Computed values

compound & space group & case & functional & result & expt. \\
\hline
trigonal CrTa$_5$ & P-3m1 & - & hybrid DFT (HSE06) & density of electronic states g(E) within roughly 0.2 eV on either side of the Fermi level 0.787 states/eV per atom & - \\
RaAg2O4 & I41/a & - & DFT (r2SCAN) & energy offset between the first and second valence bands 0.00 eV & - \\
rhombohedral Y$_3$CeLi$_4$S$_8$ & R-3m & - & DFT (r2SCAN) & J$_s$ 0.035 T & - \\
monoclinic In$_2$Au$_6$Ti & C2/m & - & DFT (r2SCAN) & width of the hyperbolic frequency range 0.00 eV; avg. Im ε$_{inter}$ for λ from 800 to 2500 nm 45 & - \\
monoclinic Pd$_2$ScAl$_2$ & C2/m & - & WC & formation enthalpy -0.81 eV/atom & - \\
orthorhombic NiCoB & Fdd2 & - & DFT (r2SCAN) & site-resolved magnetic moment (Co) 0.36 Bohr magnetons; site-resolved magnetic moment (Ni) 0.18 Bohr magnetons; site-resolved magnetic moment (B) -0.03 Bohr magnetons & - \\
rhombohedral IrNi$_8$Y$_3$ & R-3m & - & DFT (r2SCAN) & bulk modulus B 154 GPa & - \\
tetragonal ordered In$_{0.5}$Al$_{0.5}$P & I-42d & -1.5% (001) biaxial strain & DFT (LDA) & calculated band gap 1.61 eV & In0.5Al0.5P (alloy, F-43m): smallest direct gap = 2.69 eV (film, 5 K) \\